DFT results

* Cd2SrCs2Te4 (space group C2/m): r2SCAN+rVV10 EFG tensor eigenvalue Vzz for Cs -2.14 ×10²¹ V/m², asymmetry parameter of the electric field gradient at Cs 0.23, Cs quadrupolar coupling magnitude 0.178 MHz, frequency of the uppermost Cs NQR line 0.038 MHz, EFG tensor eigenvalue Vzz for Sr 5.57 ×10²¹ V/m², asymmetry parameter of the electric field gradient at Sr 0.04
* Co5Ba5O13F (space group Cc): r2SCAN+U shifted to the HSE06 gap RI (long-wavelength limit) 2.25, electronic part of the relative permittivity (εel) 5.08, refractive index at 589 nm 2.48, long-wavelength birefringence 0.106, birefringence at a wavelength of 589 nm 0.161, direct absorption onset at α = 1 μm⁻¹ 2.30 eV
* GaLa2N3 (space group C2/c), chromium dopant on a gallium site (Cr_{Ga}), at the chemical potentials of the host's decomposition phases: r2SCAN with HSE06 band edges (remark: further charges may be stable) charge-state -3 formation energy (EF at the VB maximum) 8.41 eV
* tetragonal InTlSe2: r2SCAN, of the electrons alone, at long wavelengths n 2.903, Δn 0.151; vs measured: refractive index = 2.99 (at 1150 nm, in the basal plane, Sellmeier fit to earlier ellipsometry data)
* beta-VTeO4 (space group P2_1/c): HSE06, on the structure from r2SCAN, of the electrons alone, at long wavelengths Δn 0.134, n 2.061
* SrMg9Ag2 (space group I41/amd): DFT-r2SCAN partial DOS of Sr 4d states at EF per eV and Sr atom 1.37, partial DOS of Ag 4d states at EF per eV and Ag atom 0.027
* Li2PbCeSe4 (space group P2/m): DFT-r2SCAN hull distance 50 meV/atom, cohesive energy (E_coh) 3.88 eV per atom, density 5.65 g/cm3, formation energy with SOC -1.350 eV per atom
* HgNaCsCl4 (space group P2_1/m): r2SCAN+rVV10 average QTAIM charge of Cs 0.88 e, average QTAIM charge of Na 0.88 e, average QTAIM charge of Hg 0.84 e, average QTAIM charge of Cl -0.65 e
* AlSb3O6 (space group Cmc21): r2SCANh calculated electronic band gap 4.19 eV
* Y3IrAu2Zn3 (space group P-62m): DFT-r2SCAN (remark: metallic, and in good metals electrons carry most of the heat) bulk-to-shear modulus ratio 3.48, vl 3.74 km s⁻¹, transverse wave speed cT 1.71 km s⁻¹, mean sound velocity vm 1.92 km s⁻¹, Debye temp. 210 K, κL,min 0.54 W/m-K
* zinc blende HgSe, p-type conduction: HSE06 + SOC S (900 K, doping 1e+18 cm⁻³) -49 μV/K, S (900 K, doping 1e+19 cm⁻³) -3 μV/K, S (900 K, doping 1e+20 cm⁻³) 196 μV/K, S (900 K, doping 1e+21 cm⁻³) 113 μV/K
* Li3YBi2 (space group P-3m1), holes: HSE06 + SOC peak relaxation-time-normalized power factor at 300 K 1.8 ×10¹⁰ W/(m K² s), peak relaxation-time-normalized power factor at 600 K 6.9 ×10¹⁰ W/(m K² s), peak relaxation-time-normalized power factor at 900 K 14 ×10¹⁰ W/(m K² s)
* RhBi2AgO6 (space group R3), n-type carriers: HSE06 + SOC S (900 K, doping 1e+18 cm⁻³) -303 μV/K, S (900 K, doping 1e+19 cm⁻³) -469 μV/K, S (900 K, doping 1e+20 cm⁻³) -321 μV/K, S (900 K, doping 1e+21 cm⁻³) -138 μV/K
* RbAuBr3 (space group C2/m): DFT-HSE06 electronic part of the relative permittivity (εel) 7.33, n 2.71, Δn 1.291, reflectance in the transparent region below the gap 0.212, αel 26.3 Å³ per formula unit
* Ca6SnO8 (space group Fm-3m), Li on Ca's site, in the growth that favours it most: r2SCAN with HSE06 band edges formation energy for EF in the middle of the band gap 0.50 eV
* Ga2Pt9Mn (space group P4/mmm): DFT-r2SCAN DOS at EF with SOC 0.80 per eV per atom
* perovskite RhBiO3: HSE06 + SOC intrinsic S at 900 K -202 μV/K
* AuZnAg2F6 (space group P-1): DFT-r2SCAN m* of holes at 18° from the normal to (100) 4.1 m_0, hole effective mass along a direction 12° from [111] 7.8 m_0, hole effective mass mh* at 15° from the b* axis 16 m_0
* V2AgF7 (space group P-1), (10-1) facet: DFT-r2SCAN ΔE_ads(CO) with the XC functional of this run -1.05 eV, CO bond distance in the adsorbed state 1.138 Å
* Al4Ni15Co (space group P4/mmm): DFT-r2SCAN atomic volume 10.9 Å³/atom
* ZnLa2O4 (space group C2/m): DFT-r2SCAN hull distance 47 meV/atom, cohesive energy (E_coh) 6.01 eV per atom, density 5.73 g/cm3
* SrB4O6F2 (space group P-1): DFT-r2SCAN single-crystal elastic constant C11 88.0 GPa, single-crystal elastic constant C12 2.7 GPa, single-crystal elastic constant C13 1.0 GPa, single-crystal elastic constant C22 211 GPa, single-crystal elastic constant C23 8.1 GPa, single-crystal elastic constant C33 56.5 GPa
* BaGeTeO6 (space group P-31c), evaluated at temperature T = 600 K: DFT-r2SCAN median phonon group velocity (heat-carrying modes, minimum-κ direction) 2.1 km s⁻¹, median relaxation time τ of the heat carriers in the most thermally resistive direction 7.2 ps
* ordered In0.25Al0.25Ga0.5As (space group Cm): DFT (LDA) (remark: doubtful: it includes the strain energy of another functional's geometry) mixing enthalpy with respect to Cm InAl3As4 and Cm InGa3As4 1.730 meV/atom